Calculated properties

With r2SCAN, we obtain for intermetallic LaMg2Al (F-43m, no. 216) a volume per atom of 24.3 Å^3/atom. Calculations on Y3Mg2Tl (P-3m1) with PET-OMAD-S (machine-learned potential) yield a volume per atom of 26.2 Å^3/atom. With vdW-DF-cx, we obtain for B1 KBr a volume per atom of 36.0 Å^3/atom. Experimentally, it has a volume of 35.94 Å³/atom (diffraction). With r2SCAN+rVV10, we obtain for Mg2Ba2SeS3 (Cm, no. 8) a volume per atom of 26.7 Å^3/atom. Calculations on intermetallic IrBe3 (Pm-3n, no. 223) with r2SCAN yield a volume per atom of 9.9 Å^3/atom. With PET-OMAD-S (machine-learned potential), we obtain for MgPbSeTe (R3m, no. 160) a volume per atom of 26.9 Å^3/atom. With r2SCAN, we obtain for Cr2GeAsO8 (Imm2) a volume per atom of 9.4 Å^3/atom. With LDA, we obtain for Ga3P2N (I-4m2, no. 119) a volume per atom of 16.4 Å^3/atom.